Simulation summary

| formula | space group | system | functional | remark | result | experiment |
|---|---|---|---|---|---|---|
| monoclinic Tl4Pt2S2TeSe | #8 | - | GGA-PBEsol | - | formation energy from the elements -0.31 eV atom⁻¹ | - |
| orthorhombic Ti2Rh5Al | #55 | - | r²SCAN | - | DOS at EF 0.54 per eV per atom | - |
| rhombohedral Y2Te3 | #166 | Sm substituting for Y (SmY), in the growth that favours it most | r2SCAN+rVV10 with HSE06 band edges | - | formation energy with the Fermi level at midgap 0.45 eV | - |
| Pd | - | -0.8% uniaxial strain along [111] | GGA-PBEsol | - | electronic DOS in a window of about ±0.2 eV centered on the Fermi energy 2.185 states/eV per atom; Fermi velocity averaged over the Fermi surface 2.993 10⁵ m/s; free-carrier plasma energy averaged over all directions 7.537 eV; ab-plane unscreened plasma frequency 7.440 eV; Drude plasma frequency for light polarized along c 7.728 eV; product of resistivity and electron mean free path, averaged over directions 3.998 10⁻¹⁶ Ω m² | unstrained Pd (Fm-3m): plasma energy = 5.67 eV (from infrared Drude fit, optical), plasma energy = 6.5 eV (crystalline, Drude range up to 0.16 eV, damping 0.16 eV, optical) |
| red bronze KMo3O9 | C2/m | - | BEEF-vdW | - | formation energy from the elements -2.02 eV atom⁻¹ | - |
| R-3m RbLaO2(0001) on P63/mmc InGaO3(0001) | - | - | r2SCAN+rVV10 | - | work of separation 0.421 J/m^2; smallest cross-interface atomic separation 2.95 Å; interfacial dipole energy -2.54 eV | - |
| SrTi(PO4)2 | C2/c | - | r²SCAN | - | P–O nearest-neighbor distance 1.51 Å; Ti–O nearest-neighbor distance 1.88 Å; Sr–O nearest-neighbor distance 2.63 Å | - |
| olivine-type Cd2GeO4 | - | - | r²SCAN | - | 4d orbital population per Cd atom (occupied states) 9.9; DOS-weighted average of E − E_VBM over occupied Cd 4d states -6.15 eV; 4s orbital population per Ge atom (occupied states) 0.5; DOS-weighted average of E − E_VBM over occupied Ge 4s states -6.68 eV; 4p orbital population per Ge atom (occupied states) 1.0; DOS-weighted average of E − E_VBM over occupied Ge 4p states -3.74 eV | - |
| TiGa3(101)/Au(111) stack | - | - | r2SCAN+rVV10 | - | work of separation 2.73 J/m^2; smallest cross-interface atomic separation 2.48 Å; work function difference (TiGa3 minus Au) -0.804 eV | - |
| tetragonal ordered Mg0.5Zn0.5S | #115 | In substituting for Mg (InMg), 1 in 8 | r²SCAN | - | energy of substitution 3.21 eV | - |
| ThNiSn(110)/InGaP2(112) [zincblende (110)] stack | - | - | r2SCAN+rVV10 | - | work of separation 1.71 J/m^2; smallest cross-interface atomic separation 2.32 Å; interfacial dipole energy -1.24 eV | - |
| 8H-ZnS | #186 | started as P63mc | Stillinger-Weber (force field) | - | V/N 19.7 A^3/atom | volume = 19.71 Å³/atom (8-layer polytype, diffraction) |
| cubic Cu2Ag | #227 | - | r²SCAN | doubtful: the average over energy may be far from the value at the Fermi level itself, and can even change the other way | electronic DOS in a window of about ±0.2 eV centered on the Fermi energy 0.305 states/eV per atom | - |
| cubic EuPo | #225 | - | r2SCAN+rVV10 | - | magnetic moment on the europium atom 6.92 μ_B; magnetic moment on the polonium atom -0.07 μ_B | - |
| Si→As substitution at the NiSi2(001)/Si(001) junction interface | - | 1.69×10¹⁴ per cm² | r²SCAN | an idealized interface; this method failed its lab check | substitutional impurity energy in the bulk of the silicon, referenced to the principal interfacial site 0.24 eV; ΔE (substituting for Si in Si atomic layer 7, with respect to the main interfacial site) 0.21 eV; energy change on moving the impurity from the main interface site to a substitutional site in the third atomic layer of Si 0.00 eV; E_rel (substitutional, Si atomic layer 2, main interface site = 0) 0.22 eV; relative energy E_rel on a lattice site in the 1st atomic plane of Si (main interface site taken as zero) 0.30 eV; energy at the Si site in bulk NiSi2 relative to the main interface site 0.77 eV | - |
| SrMg8Ir4 | I4/mmm | neutral B interstitial, 52-atom cell | LAK | doubtful: the cells may differ in a second way, such as a distortion that only some of them made, so their differences needn't come from the stated change | electronic DOS in a window of about ±0.4 eV centered on the Fermi energy 0.541 states/eV per atom | - |